Calculated properties

With MVS, we obtain for L12 FePt3 (Pm-3m) (+0.8% biaxial strain in the (001) plane) (remark: not the ground state) a magnetic moment of 1.27 μB/atom. Experimentally, unstrained FePt3 (disordered fcc, Fm-3m) has a saturation moment per atom of 1 μB (disordered by cold working, low temperature).
Calculations on LiBa₃Pu₂O₉ (P1, no. 1) with r²SCAN+U yield a magnetic moment of 0.00 μB/atom.
Calculations on kyanite-type Al2GeO5 (P-1) with DFT (r2SCAN) yield a magnetic moment of 0.00 μB/atom.
Calculations on CrSiO3 (Pmma) (spins 120° spiral) with rev-vdW-DF2 yield a magnetic moment of 0.00 μB/atom.
With DFT (r2SCAN), we obtain for La2Ni3PdSb4 (Pccm) a magnetic moment of 0.00 μB/atom.
Calculations on SrPb₂NpO₆ (R3, no. 146) with r²SCAN+U yield a magnetic moment of 0.10 μB/atom.
With DFT (r2SCAN), we obtain for LiSr₄CeCd₄As₇ (R3m, no. 160) a magnetic moment of 0.00 μB/atom.
With r²SCAN+rVV10, we obtain for Rb₂CuP (Cmcm, no. 63) a magnetic moment of 0.00 μB/atom.
Calculations on KGdTe2 (R-3m) (+1.5% uniaxial strain along [1-100]) with optB86b-vdW+U yield a magnetic moment of 1.75 μB/atom.
Calculations on Ti₄GeN₃ (P6₃/mmc, no. 194) with DFT (r2SCAN) yield a magnetic moment of 0.00 μB/atom.
With DFT (r2SCAN), we obtain for ScFeGa (Imma, no. 74) a magnetic moment of 0.55 μB/atom.
Calculations on VCr₃Rh₁₂ (P4/mmm, no. 123) with DFT (r2SCAN) yield a magnetic moment of 0.00 μB/atom.
Calculations on Ag8Ir(BC4N4)7(CN)4 (P1) with DFT (r2SCAN) yield a magnetic moment of 0.00 μB/atom.
With r²SCAN+rVV10, we obtain for KPu₂SnBr₈ (P2/m, no. 10) a magnetic moment of 0.92 μB/atom.
With DFT (r2SCAN), we obtain for MnFe₂AlC (C2/m, no. 12) a magnetic moment of 0.00 μB/atom.
With r²SCAN+rVV10, we obtain for Cu2Sb-type MnAlGe (P4/nmm) (at 15 GPa) a magnetic moment of 0.72 μB/atom. In experiments on MnAlGe (P4/nmm), the net moment is 0.567 μB/atom (extrapolated to 0 K, by magnetisation measurements, on a single crystal).
Calculations on Ti₄AgGaC₂ (P6₃/mmc, no. 194) with DFT (r2SCAN) yield a magnetic moment of 0.07 μB/atom.
Calculations on filled skutterudite CeFe₄P₁₂ with vdW-DF2 yield a magnetic moment of 0.00 μB/atom.
Calculations on Cs4ScNp3S8 (R-3m) with r²SCAN+rVV10 yield a magnetic moment of 0.75 μB/atom.
With DFT (r2SCAN), we obtain for Fe₆CN (R3̄, no. 148) a magnetic moment of 1.80 μB/atom.
With r²SCAN+rVV10, we obtain for KCu₃Te₂ (C2/m, no. 12) a magnetic moment of 0.00 μB/atom.
With r²SCANh, we obtain for SrCaAuBi (P4/nmm, no. 129) a magnetic moment of 0.00 μB/atom.
With DFT-PBEsol, we obtain for Sc₄Os₇Ge₆ (Im3̄m, no. 229) a magnetic moment of 0.00 μB/atom.
Calculations on CaZn7O8 (P3m1) with hybrid DFT (HSE06) yield a magnetic moment of 0.00 μB/atom.